Within DFT-r2SCAN, K<sub>2</sub>CaHgF<sub>6</sub> (potassium calcium mercury fluoride) (P2<sub>1</sub>/c, no. 14) is found to have an E<sub>g</sub> (r2SCAN, no SOC) of 3.94 eV.
Within DFT-r2SCAN, CsInS<sub>2</sub> (cesium indium sulfide) (C2/c, no. 15) is found to have an E<sub>g</sub> (r2SCAN, no SOC) of 2.82 eV.
Within DFT-r2SCAN, Zr<sub>3</sub>Pd<sub>4</sub>Sb<sub>4</sub> (zirconium palladium antimonide) (I-42m, no. 121) is found to have an E<sub>g</sub> (r2SCAN, no SOC) of 0.82 eV.
SrBa<sub>2</sub>B<sub>2</sub>S<sub>6</sub> (C2/m, no. 12) was studied in DFT-r2SCAN, where its E<sub>g</sub> (r2SCAN, no SOC) equals 2.48 eV.
CsAgCu<sub>2</sub>Se<sub>2</sub> (cesium silver copper selenide) (C2/m, no. 12) was studied in DFT-r2SCAN, where its E<sub>g</sub> (r2SCAN, no SOC) equals 1.76 eV.
As measured, NaSbS2 (C2/c) has an optical gap of 1.73 eV (at room temperature, by diffuse reflectance, on a powder). monoclinic NaSbS<sub>2</sub> (C2/c, no. 15) was studied in DFT-r2SCAN, where its E<sub>g</sub> (r2SCAN, no SOC) equals 1.20 eV.
ZnSb<sub>2</sub>O<sub>3</sub>Cl<sub>2</sub> (Pnma, no. 62) was studied in DFT-r2SCAN, where its E<sub>g</sub> (r2SCAN, no SOC) equals 4.28 eV.
Ba<sub>3</sub>H<sub>2</sub>As<sub>4</sub>O<sub>14</sub> (C2/c, no. 15) was studied in DFT-r2SCAN, where its E<sub>g</sub> (r2SCAN, no SOC) equals 4.45 eV.
Within DFT-r2SCAN, Sr<sub>2</sub>Al<sub>6</sub>O<sub>11</sub> (strontium aluminum oxide) (Pnnm, no. 58) is found to have an E<sub>g</sub> (r2SCAN, no SOC) of 4.93 eV.
Within DFT-r2SCAN, CeOBr<sub>2</sub> (P2<sub>1</sub>/m, no. 11) is found to have an E<sub>g</sub> (r2SCAN, no SOC) of 1.28 eV.
ZnBe<sub>2</sub>Cl<sub>6</sub> (zinc beryllium chloride) (C2/c, no. 15) was studied in DFT-r2SCAN, where its E<sub>g</sub> (r2SCAN, no SOC) equals 5.62 eV.
Cs<sub>3</sub>KAu<sub>2</sub>Bi<sub>2</sub> intermetallic (Pm, no. 6) was studied in DFT-r2SCAN, where its E<sub>g</sub> (r2SCAN, no SOC) equals 1.15 eV.
C10H10Cl2N6O2Zn (P21/m) was studied in DFT-r2SCAN, where its E<sub>g</sub> (r2SCAN, no SOC) equals 2.79 eV.
Within DFT-r2SCAN, KPO<sub>3</sub> (P2<sub>1</sub>/c, no. 14) is found to have an E<sub>g</sub> (r2SCAN, no SOC) of 5.92 eV.
Within DFT-r2SCAN, C<sub>7</sub>H<sub>3</sub>Br<sub>2</sub>N (C2/m, no. 12) is found to have an E<sub>g</sub> (r2SCAN, no SOC) of 3.38 eV.
Bi<sub>10</sub>O<sub>24</sub>Se<sub>3</sub> (C2, no. 5) was studied in DFT-r2SCAN, where its E<sub>g</sub> (r2SCAN, no SOC) equals 3.14 eV.